Fe(AsF3)2(AsF6)2 [P21/c] | r²SCAN+U+rVV10 and HSE06 | static permittivity 4.9
BiLaBa2O6 [R-3, #148] | r²SCAN | electron Frohlich coupling 2.39 | electron polaron binding 120 meV | electron polaron mass 0.87 m_e | mean longitudinal polar phonon 49 meV
Ru3NbTa2 [Pmma, #51] | r²SCAN | permittivity at 633 nm (ε1) 9.0 | permittivity at 633 nm (ε2) 30
lithium metaborate (LiBO2) [I-42d, #122] | r²SCAN | refractive indices for light polarised (across c) 1.670 | refractive indices for light polarised (along c) 1.690
Pd12Mn3V [P4/mmm, #123] | SevenNet-0 (machine-learned potential) | volume 15.2 Å³ per atom
Zn3CdSe4 [P-43m, #215], using the MgZn3Se4 cell parameters | r²SCAN | theoretical band gap 1.67 eV [measured: Zn3CdSe4 (alloy, F-43m): band gap = 2.46 eV (film, 15 K, photoluminescence)]
Sr2Te5Br2 [Cmcm, #63] | rev-vdW-DF2 | net moment 0.00 μB per atom
Ca4O3F2 [C2/m, #12] | r²SCAN | electron density of states mass 0.57 m_e | effective density of conduction states at 300 K 1.1e+19 per cm³ | distance to the next conduction band 1.05 eV | hole mass 2.7 m_e | hole density of states mass 5.2 m_e | effective density of valence states at 300 K 3e+20 per cm³
TiWMn [I4mm] | HSE06 | theoretical band gap 0.00 eV
ZnBe3Se4 [P-43m, #215], ε_biax = +1.5% in the (110) plane, all other strains zero | HSE06 | theoretical band gap 3.57 eV
C14H8Cd3N10S6 [P-1] | r²SCAN+rVV10 | theoretical least direct gap 2.81 eV
Au2V3 [I4/mmm, #139], (101) slab, V-terminated, with V beneath | r²SCAN | work function 3.71 eV
Nb2O2(Se2O5)(SeO3)2 [Pc], self-trapped hole | r²SCAN | trapping energy 0.61 eV | level above valence band 1.70 eV | distortion energy 1.09 eV
Sr2AgGaF8 [C2/m] | r²SCAN (remark: elastically unstable) | elastic constant (C46) -6.4 GPa
C13H15N3O8 [P-1, #2] | r²SCAN+rVV10 | mean electron mass 22.00 electron masses
FeCaPN [P4/nmm, #129] | r²SCAN | nearest neighbours (P–N) 1.64 Å | nearest neighbours (Fe–P) 2.24 Å | nearest neighbours (Ca–N) 2.38 Å
niobyl phosphate (NbO(PO4)) [Cc, #9] | r²SCAN | net moment 0.00 μB per atom
SrIn2Sn3 [C2/c] | r²SCAN | mean Bader basin volume (Sr) 20.1 Å³ | mean Bader basin volume (In) 28.4 Å³ | mean Bader basin volume (Sn) 31.3 Å³
Y2LaB6 [R-3m, #166] | r²SCAN | volume 12.9 Å³ per atom
Ga4CaSr2 [Immm, #71] | r²SCAN | unscreened plasma energy of free electrons 2.83 eV | least unscreened plasma energy over polarisations 1.95 eV | lowest plasmon 11.71 eV | plasmonic quality −ε1/ε2 at 633 nm 0.13 | sunlight absorbed by an opaque piece 51 % | daylight through a 10 nm film 32 %
P-421m AgYTe2(101) contacted by P6/mmm AlB2(10-11) | r²SCAN+rVV10 with HSE06 band edges (remark: this method failed a lab check: a barrier's change between two metals on one substrate) | electron barrier 0.546 eV | hole barrier 0.891 eV
NiNbAs [Pnma, #62], holes | HSE06 with spin–orbit coupling | Seebeck coefficient at 300 K (doping 1e+18 per cm³) 12 μV/K | Seebeck coefficient at 300 K (doping 1e+19 per cm³) 13 μV/K | Seebeck coefficient at 300 K (doping 1e+20 per cm³) 18 μV/K | Seebeck coefficient at 300 K (doping 1e+21 per cm³) 35 μV/K
Al3Ga4Mg [Pmma, #51] | r²SCAN | absorption of a small sphere in water (400 to 700 nm) 2.2 μm²/μm³ | absorption of a small sphere in water (700 to 1350 nm) 0.65 μm²/μm³
GaIn3As4 [Pm-3m, #221] | MACE-MPA-0 (machine-learned potential) (remark: doubtful: the cell and its end members may not have kept one structure) | energy of mixing from InAs and GaAs in the Fm-3m structure 32.12 meV/atom